Formula & Space group & System & experimental value & Functional & Bulk modulus [GPa] \\
\hline
ordered Hg$_{0.5}$Cd$_{0.5}$O & C2/m & - & - & DFT-r2SCAN & 57 \\
fluorite-type PtAl$_2$ & Fm$\bar{3}$m & - & - & DFT-PBEsol & 140 \\
TmRhIn & P-62m & - & - & DFT-PBE & 102 \\
GdVB$_4$ & P6/mmm & - & - & DFT-r2SCAN & 213 \\
zinc-blende CdTe & - & - & bulk modulus = 42.4 GPa (zincblende) & DFT (LDA) & 45 \\
B$_2$AlP$_2$Sb & P3m1 & - & - & DFT-PBEsol & 107 \\
NdAlTeO$_6$ & P$\bar{3}$1c & - & - & r2SCAN+rVV10 & 161 \\
V$_2$Be$_3$B & Cmcm & - & - & DFT-r2SCAN & 201 \\
In$_2$ScN$_3$ & P$\bar{3}$m1 & - & - & DFT-PBEsol & 190 \\
CuAu-ordered Ga2PAs & P-4m2 & +2.25% biaxial strain in the (001) plane & - & DFT-PBEsol & 69 \\
SrAgBi & P63/mmc & - & - & DFT-r2SCAN & 41 \\
monoclinic Ga$_2$S$_3$ & Cc & - & bulk modulus = 49 GPa (powder, high-pressure X-ray diffraction data of Lai et al.) & DFT-PBEsol & 36 \\
B1 RbI & - & - & bulk modulus = 11.1 GPa (300 K) & DFT-PBEsol & 11 \\
HfZr$_2$N$_3$ & I4/mmm & - & - & DFT-PBEsol & 274 \\
antifluorite Li$_2$Se & Fm$\bar{3}$m & - & - & DFT-PBEsol & 35 \\
B3 BeTe & - & - & bulk modulus = 66.8 GPa & PET-OMAD-S (machine-learned potential) & 58 \\
NaI & Fm-3m & at 1 GPa & NaI (Fm-3m) at ambient pressure: bulk modulus = 15.1 GPa (piston volume) & DFT-PBEsol & 22 \\
wurtzite AlN & P63mc & at 5 GPa & AlN (P63mc) at ambient pressure: bulk modulus = 201 GPa & PET-OMAD-S (machine-learned potential) & 217 \\
Na$_2$Zn & I4/mcm & - & - & optB88-vdW & 22 \\
ScInAlN3 & P3m1 & - & - & DFT-PBEsol & 213 \\
MgTi$_2$Tc & Fm$\bar{3}$m & - & - & DFT-r2SCAN & 140 \\
TaW$_2$ & I4/mmm & - & - & EAM (force field) & 263 \\
TaVC & P3m1 & - & - & DFT-r2SCAN & 250 \\
delafossite CuAlO2 & R-3m & at 2 GPa & CuAlO2 (R-3m): bulk modulus = 200 GPa (high-pressure X-ray diffraction) & DFT-PBEsol & 190 \\